{"compound": "HfZrPd3", "space_group": "C2/m", "method": "r2SCAN meta-GGA", "calculated VBM–CBM gap [eV]": 0.00}
{"compound": "Ni4GeVO8", "space_group": "I-4m2, tetragonal", "method": "HSE06 hybrid DFT", "calculated VBM–CBM gap [eV]": 2.68}
{"compound": "Zr2Pd3Au2", "space_group": "C2/m, monoclinic", "method": "r2SCAN meta-GGA", "calculated VBM–CBM gap [eV]": 0.00}
{"compound": "SrZrN2", "space_group": "R-3m, rhombohedral", "system": "(0001) in-plane biaxial strain of +3.6%, no out-of-plane cell relaxation", "method": "WC", "calculated VBM–CBM gap [eV]": 0.40}
{"compound": "KCeAuTe3", "space_group": "P21/m, monoclinic", "method": "HSE06 hybrid DFT", "calculated VBM–CBM gap [eV]": 0.00}
{"compound": "chalcopyrite ZnSiSb2", "method": "G0W0 with spin-orbit coupling", "calculated VBM–CBM gap [eV]": 1.06}
{"compound": "BaCaLaSbO6", "space_group": "P-1, triclinic", "method": "HSE06 hybrid DFT", "calculated VBM–CBM gap [eV]": 5.39}
{"compound": "tetragonal Na3PS4", "space_group": "P-421c", "method": "PBE0", "calculated VBM–CBM gap [eV]": 4.17, "observed": "band gap = 4.05 eV (powder, UV-vis diffuse reflectance)"}
{"compound": "Sc3As2Te", "space_group": "P63/mmc, hexagonal", "method": "HSE06 hybrid DFT", "calculated VBM–CBM gap [eV]": 0.00}
{"compound": "AgHg2GaTe4", "space_group": "I-42m, tetragonal", "system": "ε_biax = +2.4% in the (001) plane", "method": "HSEsol", "calculated VBM–CBM gap [eV]": 0.49}
{"compound": "silicon carbide", "space_group": "Cmmm, orthorhombic", "system": "under 6 GPa pressure", "method": "HSEsol", "calculated VBM–CBM gap [eV]": 0.00, "observed": "SiC (phase not stated) at ambient pressure: band gap = 2.99 eV (indirect)"}
{"compound": "NbMo2Si3C6", "space_group": "P3m1, trigonal", "method": "N12-SX", "calculated VBM–CBM gap [eV]": 0.00}
{"compound": "TiCo4In", "space_group": "F-43m, cubic", "method": "r2SCAN meta-GGA", "calculated VBM–CBM gap [eV]": 0.00}
{"compound": "Ruddlesden-Popper Ba3Zr2S7", "space_group": "P42/mnm, tetragonal", "system": "at the r2SCAN+rVV10 geometry", "method": "r2SCANh", "calculated VBM–CBM gap [eV]": 1.64, "observed": "band gap = 1.28 eV (single crystal, 295 K, photoluminescence peak)"}
{"compound": "SmMn2Sn2", "space_group": "I4/mmm, tetragonal", "method": "HSE06 hybrid DFT", "remark": "not the ground state", "calculated VBM–CBM gap [eV]": 0.00}
{"compound": "NOClF4", "space_group": "I4cm, tetragonal", "system": "under 1.5 GPa pressure", "method": "HSE06+D3", "calculated VBM–CBM gap [eV]": 3.79}
{"compound": "NiGaAs", "space_group": "F-43m, cubic", "method": "HSE06 hybrid DFT", "calculated VBM–CBM gap [eV]": 0.00}
{"compound": "HfTiC", "space_group": "Fmmm, orthorhombic", "method": "r2SCAN meta-GGA", "calculated VBM–CBM gap [eV]": 0.00}
{"compound": "Ni2Al2Se5", "space_group": "P-3m1, trigonal", "system": "nanosheet, 2 layers thick", "method": "r2SCAN meta-GGA", "remark": "not the ground state; doubtful", "calculated VBM–CBM gap [eV]": 0.00}
{"compound": "ZrAsO4", "space_group": "Cm, monoclinic", "method": "HSE06 hybrid DFT", "calculated VBM–CBM gap [eV]": 5.35}
{"compound": "Nb2CoIrSi2", "space_group": "P-4m2, tetragonal", "method": "HSE06 hybrid DFT", "calculated VBM–CBM gap [eV]": 1.27}
{"compound": "ordered Ba0.8Sr0.2SnO3", "space_group": "P4/mmm, tetragonal", "method": "r2SCAN meta-GGA", "calculated VBM–CBM gap [eV]": 1.62}
{"compound": "Al2S3", "space_group": "Cc", "method": "r2SCAN meta-GGA", "calculated VBM–CBM gap [eV]": 3.42, "observed": "Al2S3 (wurtzite): band gap = 4.1 eV (298 K)"}
{"compound": "Sr5(PO4)3Cl", "space_group": "P63/m", "method": "HSE06 hybrid DFT", "calculated VBM–CBM gap [eV]": 6.92}
{"compound": "AcSiI", "space_group": "P-3m1, trigonal", "method": "HSE06 hybrid DFT", "calculated VBM–CBM gap [eV]": 0.00}
{"compound": "Bi2ScGaO6", "space_group": "P21/c, monoclinic", "method": "HSE06 hybrid DFT", "calculated VBM–CBM gap [eV]": 3.93}
{"compound": "ordered NaCl0.5Br0.5", "space_group": "P-4m2, tetragonal", "method": "HSE06 hybrid DFT", "calculated VBM–CBM gap [eV]": 5.46}
{"compound": "Be4B6O12S", "space_group": "I-43m, cubic", "method": "HSE06 hybrid DFT", "calculated VBM–CBM gap [eV]": 9.09}
{"compound": "ZrReS4", "system": "nanosheet, lattice parameters set to MoReS4 values", "method": "r2SCAN meta-GGA", "calculated VBM–CBM gap [eV]": 0.00}
{"compound": "La3Mg4Sc", "space_group": "P4/mmm, tetragonal", "method": "PBEsol+U+SOC", "calculated VBM–CBM gap [eV]": 0.00}
{"compound": "MnV3(PO4)4", "space_group": "Pm, monoclinic", "method": "HSE06 hybrid DFT", "calculated VBM–CBM gap [eV]": 0.93}
{"compound": "C12H18Cl4N2OZn", "space_group": "P-1, triclinic", "method": "HSE06 hybrid DFT", "calculated VBM–CBM gap [eV]": 5.41}